Calculated properties

NbSiC₂ (P3m1)
functional: PBE
lowest zone-center optical phonon frequency (negative if imaginary): 84.45 cm-1

CaSi₂Ge₂ (P3̄m1)
functional: MACE-MPA-0 (machine-learned potential)
lowest zone-center optical phonon frequency (negative if imaginary): 49.31 cm-1

hcp Zn (P63/mmc)
functional: PBEsol
lowest zone-center optical phonon frequency (negative if imaginary): 73.04 cm-1

vacancy-ordered double perovskite Cs₂TeI₆, under 1 GPa pressure
functional: PBEsol
lowest zone-center optical phonon frequency (negative if imaginary): 14.71 cm-1

SnSe₂ (I4̄2d), cell parameters taken from SnS₂
functional: PBEsol
lowest zone-center optical phonon frequency (negative if imaginary): 38.24 cm-1

KO (P63/mmc)
functional: PET-OMAD-S (machine-learned potential)
lowest zone-center optical phonon frequency (negative if imaginary): 80.06 cm-1

CaF2-type NiSi₂, under 2 GPa pressure
functional: PBEsol
lowest zone-center optical phonon frequency (negative if imaginary): 317.7 cm-1
electron-phonon mass enhancement parameter λ: 0.266
mean free path of electrons at 300 K: 13.70 nm

hcp Ag (P6₃/mmc), under uniaxial strain of +3% in the [11̄00] direction
functional: SCC-DFTB (tight binding)
lowest zone-center optical phonon frequency (negative if imaginary): 38.03 cm-1

Pd2Si (Fm-3m)
functional: LDA
lowest zone-center optical phonon frequency (negative if imaginary): 199.2 cm-1

CoAgAl3 (P3m1)
functional: PBEsol
lowest zone-center optical phonon frequency (negative if imaginary): 146.6 cm-1
phonon-limited basal-plane resistivity at 300 K: 6.443 micro-ohm cm
phonon-limited electrical resistivity ρ_c at 300 K: 11.28 micro-ohm cm
electron-phonon mass enhancement parameter λ: 0.142
mean free path of electrons at 300 K: 23.70 nm

CaCu5 (P6/mmm), on the lattice of SrCu5
functional: PET-OMAD-S (machine-learned potential)
lowest zone-center optical phonon frequency (negative if imaginary): 91.53 cm-1

LiNiBC (P4/nmm)
functional: LDA
lowest zone-center optical phonon frequency (negative if imaginary): -59.55 cm-1

Mg₂ZnCl₆ (C2/m)
functional: PBE+D3(BJ)
lowest zone-center optical phonon frequency (negative if imaginary): 84.43 cm-1
average high-frequency dielectric constant: 3.098
directionally averaged long-wavelength refractive index: 1.760

Ga₂AlP₂Sb (P3m1)
functional: LDA
lowest zone-center optical phonon frequency (negative if imaginary): 50.11 cm-1

PbZrO₃ (P4mm), (001) plane strained biaxially by -1.5%
functional: PBE
lowest zone-center optical phonon frequency (negative if imaginary): -33.27 cm-1
average high-frequency dielectric constant: 5.945
lab value: unstrained PbZrO3 (Pbam): electronic permittivity 4.8

NiSi₃P₄ (I4̄2m)
functional: PBEsol
lowest zone-center optical phonon frequency (negative if imaginary): 129.6 cm-1
mean κ_lat (T = 300 K): 35.95 W/m·K
lattice thermal conductivity κ_⊥ (normal to c) at 300 K: 37.05 W/m·K
c-axis κ_lat at 300 K: 33.73 W/m·K
average κ_L at 300 K (isotopically pure): 37.18 W/m·K
lab value: thermal conductivity 10 W/(m K) (polycrystal, 300 K, PPMS thermal transport option)

BiTeI, atomically thin sheet
functional: PET-OMAD-S (machine-learned potential)
lowest zone-center optical phonon frequency (negative if imaginary): 62.46 cm-1

KSnSb (P6₃mc)
functional: rev-vdW-DF2
lowest zone-center optical phonon frequency (negative if imaginary): 33.36 cm-1

Cu₂CoSe₃ (P6̄m2)
functional: MACE-MPA-0 (machine-learned potential)
lowest zone-center optical phonon frequency (negative if imaginary): -96.52 cm-1

Ga2AlN3 (P3m1), -1% biaxial strain in the (0001) plane
functional: PBEsol
lowest zone-center optical phonon frequency (negative if imaginary): 119.2 cm-1
mean κ_lat (T = 300 K): 139.5 W/m·K
lattice thermal conductivity κ_⊥ (normal to c) at 300 K: 158.1 W/m·K
c-axis κ_lat at 300 K: 102.3 W/m·K
average κ_L at 300 K (isotopically pure): 156.2 W/m·K

HgZn₂Se₃ (Immm)
functional: MACE-MPA-0 (machine-learned potential)
lowest zone-center optical phonon frequency (negative if imaginary): -66.88 cm-1

RuMoCSi (P3m1)
functional: MACE-MPA-0 (machine-learned potential)
lowest zone-center optical phonon frequency (negative if imaginary): 98.59 cm-1

NaGe₃ (Pm3̄m)
functional: r²SCAN
lowest zone-center optical phonon frequency (negative if imaginary): -98.99 cm-1

cubic CsK₂Sb, under 4.5 GPa pressure
functional: PBEsol
lowest zone-center optical phonon frequency (negative if imaginary): 74.85 cm-1
mean κ_lat (T = 300 K): 1.312 W/m·K
average κ_L at 300 K (isotopically pure): 1.319 W/m·K